Calculated properties

DFT (r2SCAN) predicts that CsSnF3 (space group Pnma, No. 62) has a phonon entropy Sph(50 K) of 37.5 J/(mol K), a phonon entropy Sph(100 K) of 84.0 J/(mol K), a phonon entropy Sph(200 K) of 150.0 J/(mol K), a phonon entropy Sph(298 K) of 194.5 J/(mol K), a phonon entropy Sph(600 K) of 278.0 J/(mol K) and a phonon entropy Sph(1000 K) of 341.0 J/(mol K).
r2SCAN+rVV10 predicts that Pb2As3O6Cl (space group Pnma, No. 62) has a phonon entropy Sph(50 K) of 52 J/(mol K), a phonon entropy Sph(100 K) of 128 J/(mol K), a phonon entropy Sph(200 K) of 250 J/(mol K), a phonon entropy Sph(298 K) of 341 J/(mol K), a phonon entropy Sph(600 K) of 527 J/(mol K) and a phonon entropy Sph(1000 K) of 674 J/(mol K).
r2SCAN+U gives Mg2VF6 (space group P42/mnm) a phonon entropy Sph(50 K) of 6.3 J/(mol K), a phonon entropy Sph(100 K) of 36.0 J/(mol K), a phonon entropy Sph(200 K) of 111.6 J/(mol K), a phonon entropy Sph(298 K) of 178.2 J/(mol K), a phonon entropy Sph(600 K) of 318.6 J/(mol K) and a phonon entropy Sph(1000 K) of 429.3 J/(mol K).
r2SCAN+rVV10 gives Be2(BO3)(OH)·H2O (space group P1, No. 1) a phonon entropy Sph(50 K) of 4 J/(mol K), a phonon entropy Sph(100 K) of 19 J/(mol K), a phonon entropy Sph(200 K) of 58 J/(mol K), a phonon entropy Sph(298 K) of 99 J/(mol K), a phonon entropy Sph(600 K) of 210 J/(mol K) and a phonon entropy Sph(1000 K) of 320 J/(mol K).
DFT (r2SCAN) predicts that La3AlVS7 (space group P6_3, No. 173) has a phonon entropy Sph(50 K) of 34 J/(mol K), a phonon entropy Sph(100 K) of 112 J/(mol K), a phonon entropy Sph(200 K) of 253 J/(mol K), a phonon entropy Sph(298 K) of 358 J/(mol K), a phonon entropy Sph(600 K) of 556 J/(mol K) and a phonon entropy Sph(1000 K) of 706 J/(mol K).
DFT (r2SCAN) predicts that Sr3PbF8 (space group I4/mmm) has a phonon entropy Sph(50 K) of 29 J/(mol K), a phonon entropy Sph(100 K) of 103 J/(mol K), a phonon entropy Sph(200 K) of 247 J/(mol K), a phonon entropy Sph(298 K) of 353 J/(mol K), a phonon entropy Sph(600 K) of 552 J/(mol K) and a phonon entropy Sph(1000 K) of 703 J/(mol K).
DFT (r2SCAN) gives MgCu4Sn-type YMgNi4 a phonon entropy Sph(50 K) of 10.8 J/(mol K), a phonon entropy Sph(100 K) of 49.2 J/(mol K), a phonon entropy Sph(200 K) of 124.8 J/(mol K), a phonon entropy Sph(298 K) of 178.2 J/(mol K), a phonon entropy Sph(600 K) of 279.0 J/(mol K) and a phonon entropy Sph(1000 K) of 354.6 J/(mol K).
r2SCAN+U predicts that NiHfF6 (space group R-3, No. 148) has a phonon entropy Sph(50 K) of 17.6 J/(mol K), a phonon entropy Sph(100 K) of 60.0 J/(mol K), a phonon entropy Sph(200 K) of 140.0 J/(mol K), a phonon entropy Sph(298 K) of 202.4 J/(mol K), a phonon entropy Sph(600 K) of 328.8 J/(mol K) and a phonon entropy Sph(1000 K) of 427.2 J/(mol K).
r2SCAN+rVV10 predicts that CsCd4As3 (space group P4/mmm, No. 123) has a phonon entropy Sph(50 K) of 78.4 J/(mol K), a phonon entropy Sph(100 K) of 174.4 J/(mol K), a phonon entropy Sph(200 K) of 297.6 J/(mol K), a phonon entropy Sph(298 K) of 374.4 J/(mol K), a phonon entropy Sph(600 K) of 512.0 J/(mol K) and a phonon entropy Sph(1000 K) of 613.6 J/(mol K).
r2SCAN+rVV10 gives CuAlTe2 (space group Pm, No. 6) a phonon entropy Sph(50 K) of 36.0 J/(mol K), a phonon entropy Sph(100 K) of 75.6 J/(mol K), a phonon entropy Sph(200 K) of 131.6 J/(mol K), a phonon entropy Sph(298 K) of 168.0 J/(mol K), a phonon entropy Sph(600 K) of 236.0 J/(mol K) and a phonon entropy Sph(1000 K) of 286.4 J/(mol K).
r2SCAN+rVV10 gives BaP4Te2 (space group Pnma) a phonon entropy Sph(50 K) of 39.2 J/(mol K), a phonon entropy Sph(100 K) of 94.5 J/(mol K), a phonon entropy Sph(200 K) of 177.8 J/(mol K), a phonon entropy Sph(298 K) of 237.3 J/(mol K), a phonon entropy Sph(600 K) of 351.4 J/(mol K) and a phonon entropy Sph(1000 K) of 438.9 J/(mol K).
r2SCAN+rVV10 gives ottemannite Sn2S3 (space group Pnma, No. 62) a phonon entropy Sph(50 K) of 23.0 J/(mol K), a phonon entropy Sph(100 K) of 59.0 J/(mol K), a phonon entropy Sph(200 K) of 121.5 J/(mol K), a phonon entropy Sph(298 K) of 165.5 J/(mol K), a phonon entropy Sph(600 K) of 249.0 J/(mol K) and a phonon entropy Sph(1000 K) of 312.0 J/(mol K).
DFT (r2SCAN) predicts that CsAg(NO3)2 (space group C2/m, No. 12) has a phonon entropy Sph(50 K) of 59 J/(mol K), a phonon entropy Sph(100 K) of 127 J/(mol K), a phonon entropy Sph(200 K) of 220 J/(mol K), a phonon entropy Sph(298 K) of 282 J/(mol K), a phonon entropy Sph(600 K) of 415 J/(mol K) and a phonon entropy Sph(1000 K) of 529 J/(mol K).
DFT (r2SCAN) predicts that Mn3Pd20P6 (space group Fm-3m, No. 225) has a phonon entropy Sph(50 K) of 139 J/(mol K), a phonon entropy Sph(100 K) of 392 J/(mol K), a phonon entropy Sph(200 K) of 780 J/(mol K), a phonon entropy Sph(298 K) of 1044 J/(mol K), a phonon entropy Sph(600 K) of 1531 J/(mol K) and a phonon entropy Sph(1000 K) of 1897 J/(mol K).
r2SCAN+rVV10 predicts that Ba3Pb2Cl10 (space group R-3m, No. 166) has a phonon entropy Sph(50 K) of 108 J/(mol K), a phonon entropy Sph(100 K) of 268 J/(mol K), a phonon entropy Sph(200 K) of 492 J/(mol K), a phonon entropy Sph(298 K) of 634 J/(mol K), a phonon entropy Sph(600 K) of 892 J/(mol K) and a phonon entropy Sph(1000 K) of 1082 J/(mol K).
DFT (r2SCAN) predicts that BaGa4O7 (space group P6_3/m, No. 176) has a phonon entropy Sph(50 K) of 14 J/(mol K), a phonon entropy Sph(100 K) of 58 J/(mol K), a phonon entropy Sph(200 K) of 152 J/(mol K), a phonon entropy Sph(298 K) of 234 J/(mol K), a phonon entropy Sph(600 K) of 414 J/(mol K) and a phonon entropy Sph(1000 K) of 559 J/(mol K).
r2SCAN+rVV10 gives Sb3AsS6 (space group P2_1/m, No. 11) a phonon entropy Sph(50 K) of 56 J/(mol K), a phonon entropy Sph(100 K) of 138 J/(mol K), a phonon entropy Sph(200 K) of 269 J/(mol K), a phonon entropy Sph(298 K) of 359 J/(mol K), a phonon entropy Sph(600 K) of 527 J/(mol K) and a phonon entropy Sph(1000 K) of 653 J/(mol K).
r2SCAN+U gives Y2CoGeO6 (space group P2_1/c, No. 14) a phonon entropy Sph(50 K) of 8 J/(mol K), a phonon entropy Sph(100 K) of 39 J/(mol K), a phonon entropy Sph(200 K) of 117 J/(mol K), a phonon entropy Sph(298 K) of 186 J/(mol K), a phonon entropy Sph(600 K) of 338 J/(mol K) and a phonon entropy Sph(1000 K) of 460 J/(mol K).
r2SCAN+rVV10 gives tetragonal Ag2HgI4 a phonon entropy Sph(50 K) of 115.5 J/(mol K), a phonon entropy Sph(100 K) of 210.7 J/(mol K), a phonon entropy Sph(200 K) of 324.1 J/(mol K), a phonon entropy Sph(298 K) of 392.7 J/(mol K), a phonon entropy Sph(600 K) of 513.8 J/(mol K) and a phonon entropy Sph(1000 K) of 602.7 J/(mol K).
r2SCAN+rVV10 gives KErTe2 (space group R-3m, No. 166) a phonon entropy Sph(50 K) of 30.4 J/(mol K), a phonon entropy Sph(100 K) of 78.4 J/(mol K), a phonon entropy Sph(200 K) of 140.8 J/(mol K), a phonon entropy Sph(298 K) of 179.2 J/(mol K), a phonon entropy Sph(600 K) of 248.4 J/(mol K) and a phonon entropy Sph(1000 K) of 299.2 J/(mol K).
DFT (r2SCAN) predicts that RhSnS (space group P21/c) has a phonon entropy Sph(50 K) of 6.3 J/(mol K), a phonon entropy Sph(100 K) of 25.2 J/(mol K), a phonon entropy Sph(200 K) of 60.9 J/(mol K), a phonon entropy Sph(298 K) of 87.0 J/(mol K), a phonon entropy Sph(600 K) of 136.8 J/(mol K) and a phonon entropy Sph(1000 K) of 174.6 J/(mol K).
Measurements on KF (Fm-3m) find a standard entropy of 66.6 J/(mol K) (298.15 K, evaluated compilation). DFT (r2SCAN) predicts that KF (space group Fm-3m, No. 225) has a phonon entropy Sph(50 K) of 5.4 J/(mol K), a phonon entropy Sph(100 K) of 20.8 J/(mol K), a phonon entropy Sph(200 K) of 47.6 J/(mol K), a phonon entropy Sph(298 K) of 65.8 J/(mol K), a phonon entropy Sph(600 K) of 99.6 J/(mol K) and a phonon entropy Sph(1000 K) of 124.8 J/(mol K).
DFT (r2SCAN) predicts that CuVF6 (space group P-1) has a phonon entropy Sph(50 K) of 14.4 J/(mol K), a phonon entropy Sph(100 K) of 51.2 J/(mol K), a phonon entropy Sph(200 K) of 124.8 J/(mol K), a phonon entropy Sph(298 K) of 184.8 J/(mol K), a phonon entropy Sph(600 K) of 309.6 J/(mol K) and a phonon entropy Sph(1000 K) of 408.0 J/(mol K).
r2SCAN+rVV10 predicts that In4Se3S2 (space group C2/m, No. 12) has a phonon entropy Sph(50 K) of 51.3 J/(mol K), a phonon entropy Sph(100 K) of 141.3 J/(mol K), a phonon entropy Sph(200 K) of 271.8 J/(mol K), a phonon entropy Sph(298 K) of 356.4 J/(mol K), a phonon entropy Sph(600 K) of 510.3 J/(mol K) and a phonon entropy Sph(1000 K) of 623.7 J/(mol K).